Calculated properties

DFT (PBEsol) gives rocksalt strontium telluride a cell volume per atom of 36.0 Å^3/atom.
r2SCAN+rVV10 with independent particles and G0W0's gap, at long wavelengths gives cubic Lu₂CdSe₄ (space group Fd3̄m) (gap: G0W0, wavelength: 589, thickness: 500) a static refractive index in the independent-particle approximation of 2.44 and a long-wavelength birefringence in the independent-particle approximation of 0.000.
ΔSCF r2SCAN with Berry-phase dipoles predicts that the NV⁻ defect with a pair of cap-site Si atoms in diamond has a Δμz of 1.61 D.
As measured, HfH2 (I4/mmm) has a volume of 8.77 Å³/atom (diffraction). RPBE predicts that tetragonal hafnium dihydride has a cell volume per atom of 9.0 Å^3/atom.
r2SCAN meta-GGA predicts that triclinic sodium pyrosilicate (Na₆Si₂O₇) (space group P1) has a crystallographic density Dx of 2.53 g cm⁻³, an energy relative to competing phases of 52 meV per atom and a cohesive energy per atom of 4.71 eV/atom.
DFT (PBEsol) gives rhombohedral potassium magnesium carbonate (K₂Mg(CO₃)₂) (space group R3̄m) (temperature: 300) a maximum directional κ_lat at room temperature from the phonon BTE with PBEsol force constants of 2.12 W/(m K), a smallest principal value of the PBEsol BTE lattice thermal conductivity tensor at room temperature of 1.12 W/(m K), a lattice thermal conductivity anisotropy κ_max/κ_min at room temperature (PBEsol, BTE) of 1.90, an orientation-averaged κph at room temperature with all elements monoisotopic, from PBEsol Boltzmann transport of 1.79 W/(m K), an average phonon linewidth-to-frequency ratio at room temperature from the Boltzmann transport equation with PBEsol of 5.0 % and a phonon mean free path at 50% cumulative lattice thermal conductivity at room temperature (BTE, PBEsol) of 3.2 nm.
DFT (PBE) gives Mn2Hf3Ta2O13 (space group Cm) a largest atomic magnetic moment of 3.94 Bohr magnetons, a volume magnetization μ0M of 0.00 T and an energy advantage of parallel spin alignment over the best alternative arrangement of -49 meV per magnetic atom.
r2SCAN+U gives NiFe2O2F4 (space group P42/mnm) a largest atomic magnetic moment of 3.91 Bohr magnetons, a volume magnetization μ0M of 0.00 T and an energy advantage of parallel spin alignment over the best alternative arrangement of -75.9 meV per magnetic atom.
r2SCAN+U+rVV10 gives trigonal RbVWBr₆ (space group P3m1) a cell volume per atom of 33.3 Å^3/atom.
PET-OMAD-S (machine-learned potential) gives cubic RuCuAl (space group F4̄3m) a VRH shear modulus G of 18.52 GPa, an E_VRH of 53.50 GPa, an elastic stiffness coefficient c11 of 179.0 GPa, an elastic stiffness coefficient c12 of 152.4 GPa, an elastic stiffness coefficient c44 of 23.14 GPa and a νH of 0.445.
Experiment gives SrI2 (Pbca) a density of 4.4 g/cm³ (298 K) and a cohesive energy of 3.23 eV per atom (heats of formation). r2SCAN+rVV10 predicts that cubic strontium iodide (SrI₂) (space group Fd3̄m) has a crystallographic density Dx of 4.01 g cm⁻³, an energy relative to competing phases of 26 meV per atom and a cohesive energy per atom of 3.54 eV/atom.
DFT (PBEsol) predicts that tetragonal TaRuGe (space group P4/nmm) has a wavenumber of the lowest-lying optical phonon at the Brillouin zone centre (negative if imaginary) of 95.63 1/cm, an ab-plane electron-phonon resistivity at room temperature of 33.60 micro-ohm cm, a c-axis electron-phonon resistivity at room temperature of 37.86 micro-ohm cm, an e-ph coupling constant of 0.557 and an electron MFP at room temperature of 3.600 nm.
r2SCAN meta-GGA gives orthorhombic CoBeB (space group Cmcm) a crystallographic density Dx of 5.65 g cm⁻³ and a density of states at the Fermi energy of 0.26 per eV per atom.
DFT (PBEsol) predicts that hexagonal close-packed zinc (-1.2% (0001) biaxial strain) (remark: doubtful: the average over energy may be far from the value at the Fermi level itself, and can even change the other way) has a DOS within ~0.2 eV of EF of 0.203 states/eV per atom.
r2SCAN meta-GGA gives cubic MnBe (space group Pm3̄m) a largest atomic magnetic moment of 2.79 Bohr magnetons, a volume magnetization μ0M of 1.59 T, a magnitude of the spin polarisation of the Fermi-level density of states of 53 % and an energy advantage of parallel spin alignment over the best alternative arrangement of 53 meV per magnetic atom.
PET-OMat-S (machine-learned potential) predicts that rhombohedral CaHgO₂ (space group R3̄m) has a cell volume per atom of 18.0 Å^3/atom.
Experimentally, VN (Fm-3m) has a cohesive energy of 293 kcal/mol. Experimentally, VN (phase not stated) has a density of 6.13 g/cm³ (cubic). DFT (PBE) predicts that WC-type vanadium nitride has a crystallographic density Dx of 6.27 g cm⁻³, an energy relative to competing phases of -171 meV per atom, a cohesive energy per atom of 6.49 eV/atom and a density of states at the Fermi energy of 0.14 per eV per atom.
HSE06 hybrid DFT gives orthorhombic AgHgOBr (space group Pmma) a computed smallest direct band-gap energy Eg,dir of 1.84 eV.
PBE+D3(BJ) gives trigonal ordered WS₁.₅Se₀.₅ (space group P3m1) (under an applied pressure of 3 GPa) a wavenumber of the lowest-lying optical phonon at the Brillouin zone centre (negative if imaginary) of 37.16 1/cm, a ⟨ε∞⟩ of 12.77 and a n_avg (long-wavelength limit, mean over directions) of 3.574.
AM05 predicts that cubic V₃Cr (space group Fm3̄m) (remark: doubtful) has a mixing enthalpy (reference states: V and Cr, both in space group Im3̄m) of -28.23 meV per atom.
Boltzmann equation in PET-MAD (on a structure that the potential relaxed and DFT didn't) predicts that rhombohedral K₄MgP₂ (space group R3̄m) (temperature: 300) has an isotropic average of the lattice thermal conductivity κl at room temperature from MLP-based BTE calculations of 1.00 W/(m K), a MLIP-BTE lattice thermal conductivity κL in the best-conducting direction at room temperature of 1.10 W/(m K), a lattice contribution to the thermal conductivity at room temperature, minimized over direction (Boltzmann equation, ML interatomic potential) of 0.80 W/(m K), a lattice thermal conductivity anisotropy ratio κ_max/κ_min at room temperature (BTE, machine-learned potential) of 1.42, a directionally averaged lattice thermal conductivity κL of the isotopically pure crystal at room temperature from the phonon BTE with an ML potential of 1.00 W/(m K) and an average phonon broadening relative to mode frequency at room temperature from the BTE with a machine-learning force field of 6.3 %.
DFT-LDA predicts that Hf5NbN6 (space group P-3m1) has a computed band-gap energy of 0.00 eV.
DFT (PBEsol) predicts that cubic ordered Mg₀.₇₅Zn₀.₂₅O (space group Pm3̄m) has a cell volume per atom of 9.4 Å^3/atom.
HSE06 hybrid DFT gives tetragonal YZnAsO (space group P4/nmm) an E_f of -1.96 eV/atom.